r2SCAN+rVV10 run on AlBa2Ge2Li in Ibam finished: formation energy = -0.64 eV/atom
OFR2 run on K2SO3 in P-3m1 finished: formation energy = -1.75 eV/atom; vs measured: formation enthalpy = -267.7 kcal/mol (291 K)
r2SCAN+rVV10 run on ordered In0.75Ga0.25Sb in P-43m finished: Pugh's ratio B/G = 1.95, speed of longitudinal sound waves = 3.77 km/s, shear wave velocity = 2.08 km/s, average speed of sound = 2.32 km/s, θ_D = 215 K, minimum lattice thermal conductivity = 0.43 W m⁻¹ K⁻¹
r2SCAN+D3(BJ)-ATM run on ZnN6 in P21/c, -1% biaxial strain in the (001) plane finished: E(ε) − E(0) = 0.397 meV atom⁻¹, mean in-plane stress (negative in compression) = -0.464 GPa
r2SCAN+rVV10 with HSE06 band edges run on ordered Mg0.5Cd0.5Se in P3m1, Se vacancy (V_Se), site 1a at 0 0 0.63 finished: ε(+2/0) − E_v = 1.03 eV, E_c − ε(+2/0) = 1.33 eV
WC run on (110)-oriented AuIr2Zn3 surface in P4/mmm, 4.4 Å film finished: calculated band-gap energy = 0.00 eV
DFT-PBEsol run on wulfenite (lead molybdate) finished: Hill-averaged shear modulus G_H = 26.71 GPa, Hill Young's modulus E_H = 71.62 GPa, c11 = 114.0 GPa, c12 = 70.06 GPa, c13 = 54.02 GPa, c33 = 96.28 GPa; vs measured: shear modulus = 24.5 GPa (wulfenite, single crystal, 298 K, isotropic average), Young's modulus = 66 GPa, C11 = 109.2 GPa (experiment of Coquin 1971), C12 = 68.3 GPa (single crystal), C13 = 50.7 GPa (experiment of Gabrielyan 1975), C33 = 92 GPa (wulfenite, 298 K)
PBEsol, at the ground state's structure run on AlCaLaN4Si in I-4 finished: estimated depth of the Ce³⁺ 5d level below the conduction band edge = 0.62 eV